Calculated properties

Calculations on a sheet of MnV2S6 (space group C2/m) (1 layer) with PBEsol+DMFT yield an electronic heat capacity coefficient γ of 31.104 mJ/(mol K²). With PBEsol+DMFT, we obtain for 1T-TiSe2 (space group P-3m1) an electronic heat capacity coefficient γ of 1.701 mJ/(mol K²). With PBEsol+DMFT, we obtain for Zr2MoAu (space group P4/mmm) (+1.5% shear strain between [100] and [001]) an electronic heat capacity coefficient γ of 7.136 mJ/(mol K²). With PBEsol+DMFT, we obtain for TaRu$_3$ (space group Pm$\bar{3}$m, #221) an electronic heat capacity coefficient γ of 11.628 mJ/(mol K²). With PBEsol+DMFT, we obtain for the (100) face of Cr$_5$Co (space group Cmmm, #65) (4.0 Å slab) an electronic heat capacity coefficient γ of 57.270 mJ/(mol K²). Calculations on Zr$_2$V$_2$SSe$_7$ (space group P3m1, #156) with PBEsol+DMFT yield an electronic heat capacity coefficient γ of 46.51 mJ/(mol K²). With PBEsol+DMFT, we obtain for Zr$_2$FePd (space group P4/mmm, #123) an electronic heat capacity coefficient γ of 18.828 mJ/(mol K²). With PBEsol+DMFT, we obtain for MoB (space group I41/amd) (+1% uniaxial strain along [001]) an electronic heat capacity coefficient γ of 1.614 mJ/(mol K²). Experiment gives unstrained MoB (phase not stated) a Sommerfeld coefficient of 2.32 mJ/(mol K²). With PBEsol+DMFT, we obtain for PbNiBiF (space group P4/nmm, #129) (ε_[001] = +1.5%, uniaxial) an electronic heat capacity coefficient γ of 7.932 mJ/(mol K²). Calculations on Zr$_4$TiTaN$_6$ (space group Amm2, #38) with PBEsol+DMFT yield an electronic heat capacity coefficient γ of 9.94 mJ/(mol K²). With PBEsol+DMFT, we obtain for V$_3$SbRh$_{12}$ (space group Im$\bar{3}$m, #229) an electronic heat capacity coefficient γ of 28.88 mJ/(mol K²). Calculations on ZrTaNi$_2$Ge$_4$ (space group P4mm, #99) with PBEsol+DMFT yield an electronic heat capacity coefficient γ of 20.624 mJ/(mol K²). Calculations on the (100) face of Sr$_2$NiO$_3$Cl (space group P4/nmm, #129) (3.8 Å slab) with PBEsol+DMFT yield an electronic heat capacity coefficient γ of 40.334 mJ/(mol K²). Calculations on V$_6$Al$_2$C (space group Immm, #71) with PBEsol+DMFT yield an electronic heat capacity coefficient γ of 17.217 mJ/(mol K²). Calculations on the (100) surface of Ru2Ir3Co2 (space group C2/m) (4.3 Å film) with PBEsol+DMFT yield an electronic heat capacity coefficient γ of 80.50 mJ/(mol K²). With PBEsol+DMFT, we obtain for Co3Ni (space group P-6m2) (+1% biaxial strain in the (0001) plane) an electronic heat capacity coefficient γ of 57.16 mJ/(mol K²). Calculations on Fe$_2$Si (space group P$\bar{6}$2m, #189) (under 1.5 GPa) with PBEsol+DMFT yield an electronic heat capacity coefficient γ of 40.62 mJ/(mol K²). With PBEsol+DMFT, we obtain for TiVN2 (space group R-3m) (-1.2% uniaxial strain along [11-20]) an electronic heat capacity coefficient γ of 8.516 mJ/(mol K²). With PBEsol+DMFT, we obtain for Zr$_3$Pt$_2$RhZn$_3$ (space group P$\bar{6}$2m, #189) an electronic heat capacity coefficient γ of 16.398 mJ/(mol K²). With PBEsol+DMFT, we obtain for Ru$_5$Rh$_3$ (space group Im$\bar{3}$m, #229) an electronic heat capacity coefficient γ of 71.944 mJ/(mol K²). With PBEsol+DMFT, we obtain for Sc$_2$HfPd (space group P4/mmm, #123) an electronic heat capacity coefficient γ of 12.760 mJ/(mol K²). With PBEsol+DMFT, we obtain for the (11$\bar{2}$0) face of PdNi (space group P3m1, #156) (4.0 Å slab) an electronic heat capacity coefficient γ of 48.74 mJ/(mol K²). With PBEsol+DMFT, we obtain for Cr$_3$Co (space group Pm$\bar{3}$n, #223) an electronic heat capacity coefficient γ of 26.868 mJ/(mol K²). Calculations on C54 TiGe2 (space group Fddd) with PBEsol+DMFT yield an electronic heat capacity coefficient γ of 2.868 mJ/(mol K²). With PBEsol+DMFT, we obtain for PtPd (space group P-6m2) an electronic heat capacity coefficient γ of 9.508 mJ/(mol K²). Calculations on Ti$_3$ZnAl$_3$Si$_2$ (space group P$\bar{6}$2m, #189) (constrained to the Sc$_3$ZnAl$_3$Si$_2$ lattice) with PBEsol+DMFT yield an electronic heat capacity coefficient γ of 28.692 mJ/(mol K²). With PBEsol+DMFT, we obtain for Zr$_2$CoNiSb$_2$ (space group P$\bar{4}$m2, #115) (constrained to the Zr$_2$CoNiBi$_2$ lattice) an electronic heat capacity coefficient γ of 7.170 mJ/(mol K²). Calculations on Rh$_4$Ni (space group R$\bar{3}$m, #166) with PBEsol+DMFT yield an electronic heat capacity coefficient γ of 24.560 mJ/(mol K²). With PBEsol+DMFT, we obtain for Ti2Co (space group I4/mmm) an electronic heat capacity coefficient γ of 10.116 mJ/(mol K²). Experiment gives Ti2Co (Fd-3m) a Sommerfeld coefficient of 5.85 mJ/(mol K²) (by heat capacity, on a single crystal). Calculations on Co2Pt2IrAl (space group P4mm) (on the lattice of Co2Pt2NiAl) with PBEsol+DMFT yield an electronic heat capacity coefficient γ of 73.56 mJ/(mol K²). With PBEsol+DMFT, we obtain for Nb4S5Se3 (space group P3m1) an electronic heat capacity coefficient γ of 36.88 mJ/(mol K²). Calculations on AgCo$_3$CuAl$_3$ (space group P4mm, #99) with PBEsol+DMFT yield an electronic heat capacity coefficient γ of 99.20 mJ/(mol K²).